formula, symmetry, system, functional, result, measured
BaLa2O4, P63/mmc, -, "r2SCAN, harmonic, at constant volume", "molar heat capacity at constant volume at 298 K (harmonic, r²SCAN) 154.0 J/(mol K)", -
B2 MgSc, Pm-3m, -, DFT (PBEsol), α_V/3 (300 K) 14.21 ×10⁻⁶ K⁻¹; Grüneisen parameter at 300 K 1.256; molar heat capacity at constant pressure and 300 K 49.00 J/(mol K); S(298.15 K) 64.12 J/(mol K), -
Cs2Rb3AgSb2, R-3m, element: Rb, "r2SCAN+rVV10, harmonic", "first phonon band gap edge ratio from r2SCAN (upper/lower, 1 when there is no gap) 1.23; E_ZPE (r2SCAN) 12.3 meV/atom; r²SCAN-calculated S_vib at 298 K 455.2 J/(mol K); average vibrational frequency of Rb (r2SCAN) 62 cm^-1; average force constant of the Rb atoms from the r2SCAN meta-GGA 23 N/m; square root of the one-axis MSD of rubidium atoms at 0 K calculated with the r²SCAN functional 0.0636 Å", -
AlN, -, at p = 20 GPa, PET-OMAD-S (machine-learned potential), lowest ω_opt(Γ) (< 0 if imaginary) 215.8 cm^-1; α_V/3 (300 K) 1.306 ×10⁻⁶ K⁻¹; linear thermal expansion coefficient perpendicular to the c axis at 300 K 2.058 ×10⁻⁶ K⁻¹; c-axis coefficient of thermal expansion (CTE) at 300 K -0.200 ×10⁻⁶ K⁻¹; Grüneisen parameter at 300 K 0.434; molar heat capacity at constant pressure and 300 K 28.32 J/(mol K), "AlN (P63mc) at ambient pressure: linear thermal expansion coefficient = 4.2 10⁻⁶/K (along c, 293 to 1073 K), heat capacity = 30.2 J/(mol K) (ceramic, 300 K); AlN (hexagonal, P63mc) at ambient pressure: linear thermal expansion coefficient = 4.6 10⁻⁶/K, linear thermal expansion coefficient = 5.27 10⁻⁶/K (in the basal plane, 293 to 1073 K)"
zinc-blende CdTe, F-43m, -, DFT (PBEsol), α_V/3 (300 K) 5.268 ×10⁻⁶ K⁻¹; Grüneisen parameter at 300 K 0.557; molar heat capacity at constant pressure and 300 K 48.82 J/(mol K); S(298.15 K) 95.02 J/(mol K), "linear thermal expansion coefficient = 4.8 10⁻⁶/K (300 K), Grüneisen parameter = -0.85 (zincblende, low-temperature limit, from thermal expansion), heat capacity = 11.924 cal/(mol K) (298 K), standard entropy = 95.2 J/(mol K) (cubic, 298 K)"
RbK2Ag3Bi2, R-3m, element: Rb, "r2SCAN, harmonic", "first phonon band gap edge ratio from r2SCAN (upper/lower, 1 when there is no gap) 1.16; E_ZPE (r2SCAN) 14.8 meV/atom; r²SCAN-calculated S_vib at 298 K 418.4 J/(mol K); average vibrational frequency of Rb (r2SCAN) 56 cm^-1; average force constant of the Rb atoms from the r2SCAN meta-GGA 17 N/m; square root of the one-axis MSD of rubidium atoms at 0 K calculated with the r²SCAN functional 0.0619 Å", -
antifluorite Mg2Sn, -, -, PET-OMAD-S (machine-learned potential), lowest ω_opt(Γ) (< 0 if imaginary) 185.9 cm^-1; α_V/3 (300 K) 17.29 ×10⁻⁶ K⁻¹; Grüneisen parameter at 300 K 1.449; molar heat capacity at constant pressure and 300 K 72.60 J/(mol K); S(298.15 K) 107.34 J/(mol K), "linear thermal expansion coefficient = 15 10⁻⁶/K (293 K), Grüneisen parameter = 1.27 (high-temperature value, thermal expansion), heat capacity = 72.5 J/(mol K) (300 K), standard entropy = 101.5 J/(mol K) (298 K)"
K2BaSrAs2, P-6m2, -, "a learned potential, harmonic, on a structure that the potential relaxed and DFT didn't", "ω_upper/ω_lower of the lowest phonon gap (MLIP, 1 if none) 1; zero-point energy from a machine-learned potential 19.3 meV/atom; harmonic lattice entropy at 298 K from ML force field phonons 266.4 J/(mol K)", -